triclinic C₁₀H₆CrO₅ (#2) / r2SCAN+rVV10 / volume 10.6 Å³ per atom [experimental value: volume 11.36 Å³/atom (208 K, diffraction)]
NpO2(NO3)2·3H2O (P-1) / r2SCAN+rVV10 / volume 10.3 Å³ per atom
tetragonal Pt₂TiV₅ (#115) / MACE-MPA-0 (machine-learned potential) / volume 14.3 Å³ per atom
Pd2Ag2Al (I4/mmm) / DFT-r2SCAN / volume 15.5 Å³ per atom
LiInSnGeN4 (Pc) / r2SCANh / volume 13.0 Å³ per atom
Cs2Zr6TiTa2C6Bi4 (R-3) / DFT-r2SCAN / volume 21.9 Å³ per atom
rhombohedral As₂Ca₈Cd₂S₇ (#166) / r2SCAN+rVV10 / volume 23.2 Å³ per atom
monoclinic Ge₄Mo₃Y₂ (#14) / DFT-r2SCAN / volume 17.7 Å³ per atom
Zr2CrIn (P4/mmm) / DFT-r2SCAN / volume 19.9 Å³ per atom
trigonal AlCs₂F₆ (#164), under an applied pressure of 15 GPa / DFT (LDA) / volume 12.5 Å³ per atom
orthorhombic AlCuTi (#74) / EAM (force field) / volume 15.2 Å³ per atom
orthorhombic Cu₂F₉K₃Mg (#63) / DFT-r2SCAN / volume 12.9 Å³ per atom
rhombohedral Nb₂W₅ (#166), (0001)-plane biaxial strain: +0.5% / DFT-r2SCAN / volume 16.5 Å³ per atom
orthorhombic AlCaCu₅Ga (#63) / PET-OMat-S (machine-learned potential) / volume 15.0 Å³ per atom
Sr4Au5Zn2 (P2/m) / DFT-r2SCAN / volume 26.1 Å³ per atom
Rb3AcNp2O9 (P-3m1) / r2SCAN+U / volume 17.3 Å³ per atom
(Ga₀.₆₂₅Al₀.₃₇₅)₂O₃ (#12), randomly substituted solid solution / DFT-r2SCAN / volume 10.1 Å³ per atom
Mn2Pd3O8 (C2/m) / r2SCAN+U / volume 11.8 Å³ per atom
orthorhombic AsNiY₂ (#38) / DFT-r2SCAN / volume 21.4 Å³ per atom
rhombohedral S₂Ta (#166), +2.4% [112̄0] uniaxial strain / rev-vdW-DF2 / volume 19.6 Å³ per atom [experimental value: unstrained S2Ta (Fmm2): volume 35.06 Å³/atom (diffraction)]
Rh3Al16 (Ccce) / DFT-r2SCAN / volume 16.4 Å³ per atom
monoclinic AgFO (#12) / DFT-PBEsol / volume 14.2 Å³ per atom
hexagonal Bi₂GaHf₃Zr₃ (#189), (112̄0)-plane biaxial strain: +1.5% / DFT-PBEsol / volume 22.1 Å³ per atom
triclinic Lu₄S₁₁Sc₉Si₂ (#2) / DFT-r2SCAN / volume 18.8 Å³ per atom